According to MEAM (force field), gamma-TiAl (P4/mmm) (biaxially strained by +1.5% in the (001) plane) has a lowest optical phonon at the zone centre (negative if imaginary) of 240.4 cm⁻¹.
At the PBEsol level, marcasite-type FeSe$_2$ (Pnnm) (+1% uniaxial deformation along [001]) shows a lowest optical phonon at the zone centre (negative if imaginary) of 149.9 cm⁻¹, a mean lattice thermal conductivity at 300 K of 29.39 W/(m K) and a mean lattice thermal conductivity at 300 K with a single isotope of each element of 34.86 W/(m K). As measured, unstrained FeSe2 (Pnnm) has a thermal conductivity of 7.96 W/(m K) (polycrystal, 99.7% dense, 300 K, less the electrons' part, laser flash).